r2SCAN gives NiPt2Zn (space group P4/mmm) a largest local moment of 0.90 Bohr magnetons, a Js of 0.26 T, a magnitude of the spin polarisation P at the Fermi energy of 38 % and a magnetic energy difference ΔE = E_other − EFM (lowest-energy other order) of 6 meV per magnetic atom. r²SCAN+rVV10 predicts that ZnPd3P16F48 (space group F-43m) (remark: the magnetic order is undecided) has a largest local moment of 0.06 Bohr magnetons, a Js of 0.02 T and a magnitude of the spin polarisation P at the Fermi energy of 100 %. r2SCAN gives Ta4Ni25 (space group I-43m) (remark: the magnetic order is undecided) a largest local moment of 0.41 Bohr magnetons, a Js of 0.22 T, a magnitude of the spin polarisation P at the Fermi energy of 39 % and a magnetic energy difference ΔE = E_other − EFM (lowest-energy other order) of 0.0 meV per magnetic atom. r2SCAN gives Y3NiBSe7 (space group P63) a largest local moment of 1.30 Bohr magnetons, a Js of 0.00 T and a magnetic energy difference ΔE = E_other − EFM (lowest-energy other order) of -45 meV per magnetic atom. r2SCAN predicts that Co4Pd12S7 (space group I-43m) has a largest local moment of 1.83 Bohr magnetons and a magnetic energy difference ΔE = E_other − EFM (lowest-energy other order) of -8 meV per magnetic atom. r²SCAN+U gives Zr7Ti2O9 (space group P-62m) a largest local moment of 0.80 Bohr magnetons, a Js of 0.00 T, a magnitude of the spin polarisation P at the Fermi energy of 0.00 % and a magnetic energy difference ΔE = E_other − EFM (lowest-energy other order) of -95.6 meV per magnetic atom. Experimentally, MnGe (P213) has an ordered moment of 1.83 μB (B20 cubic, for Mn, 10 K, neutron powder diffraction) and a saturation moment per atom of 1 μB (cubic B20 (FeSi type), ceramic, high-field magnetisation). r2SCAN gives B20 manganese monogermanide a largest local moment of 3.19 Bohr magnetons, a Js of 0.00 T, a magnitude of the spin polarisation P at the Fermi energy of 0.00 % and a magnetic energy difference ΔE = E_other − EFM (lowest-energy other order) of -19 meV per magnetic atom. r2SCAN gives HfMnGe (space group P-62m) a largest local moment of 3.35 Bohr magnetons, a Js of 0.66 T, a magnitude of the spin polarisation P at the Fermi energy of 3 % and a magnetic energy difference ΔE = E_other − EFM (lowest-energy other order) of 84 meV per magnetic atom. r2SCAN gives MnAl2Sn (space group P4/mmm) a largest local moment of 3.96 Bohr magnetons, a Js of 0.63 T, a magnitude of the spin polarisation P at the Fermi energy of 17 % and a magnetic energy difference ΔE = E_other − EFM (lowest-energy other order) of 24 meV per magnetic atom. r2SCAN gives NaCrP2S6 (space group P21/c) a largest local moment of 2.70 Bohr magnetons, a Js of 0.00 T and a magnetic energy difference ΔE = E_other − EFM (lowest-energy other order) of -20 meV per magnetic atom. r2SCAN predicts that Ni3Mo2N4 (space group P2/m) has a largest local moment of 1.37 Bohr magnetons, a Js of 0.14 T, a magnitude of the spin polarisation P at the Fermi energy of 40 % and a magnetic energy difference ΔE = E_other − EFM (lowest-energy other order) of -65 meV per magnetic atom. r2SCAN predicts that Fe2Ga3Al5 (space group P21) (remark: the magnetic order is undecided) has a largest local moment of 0.82 Bohr magnetons, a Js of 0.00 T, a magnitude of the spin polarisation P at the Fermi energy of 0.00 % and a magnetic energy difference ΔE = E_other − EFM (lowest-energy other order) of -4 meV per magnetic atom. r²SCAN+U gives Er2Cu(SO4)2(TeO3)2 (space group P-1) (remark: 4f moments left out) a largest local moment of 0.72 Bohr magnetons, a Js of 0.00 T and a magnetic energy difference ΔE = E_other − EFM (lowest-energy other order) of -2 meV per magnetic atom. r2SCAN predicts that Al4Nb3O14 (space group P-1) (remark: the magnetic order is undecided) has a largest local moment of 0.68 Bohr magnetons, a Js of 0.05 T and a magnetic energy difference ΔE = E_other − EFM (lowest-energy other order) of 0.0 meV per magnetic atom. HSE06 predicts that Al15Ti8NbO40 (space group Pm) (remark: the magnetic order is undecided) has a largest local moment of 0.60 Bohr magnetons and a Js of 0.04 T. r2SCAN gives Ni9Ge (space group P-1) a largest local moment of 0.67 Bohr magnetons, a Js of 0.55 T, a magnitude of the spin polarisation P at the Fermi energy of 67 % and a magnetic energy difference ΔE = E_other − EFM (lowest-energy other order) of 30 meV per magnetic atom.